Simulation summary

We ran r²SCAN on PdB (P6₃/mmc, no. 194) and found that its rigidity modulus is 64 GPa and its elastic modulus (E) is 175 GPa.

We ran r2SCAN+rVV10 on NaInNb2Te4 (P-3m1) and found that its calculated band-gap energy is 0.00 eV.

When Hf₂NCl₂ (R-3m, no. 166) is calculated with rev-vdW-DF2, the ΔE_f is -1.77 eV per atom.

When LaRh₂P₂ (I4/mmm, no. 139) is calculated with r²SCAN, the total magnetic moment per atom is 0.00 Bohr magnetons per atom.

We ran GGA-PBEsol on sodium indate (NaInO₂) (R-3m, no. 166) (+1% uniaxial strain parallel to [0001]) (remark: without LO-TO splitting) and found that its top zone-centre optical mode is 472 1/cm.

We ran r²SCAN on MnGaAl (I4mm, no. 107) and found that its total magnetic moment per atom is 1.01 Bohr magnetons per atom.

When Cd(OH)2 (P-3m1) is measured, the band gap is 4.45 eV (nanostructure, 40 nm, optical absorption). When cadmium dihydroxide (Cd(OH)₂) (Cmc2₁, no. 36) is calculated with HSE, the calculated band-gap energy is 3.18 eV.

When CoCuAl2 (Fm-3m) is calculated with GGA-PBE, the electronic DOS in a window of about ±0.2 eV centered on the Fermi energy is 0.517 states/eV per atom and the average electron speed at the Fermi level is 5.494 10⁵ m/s.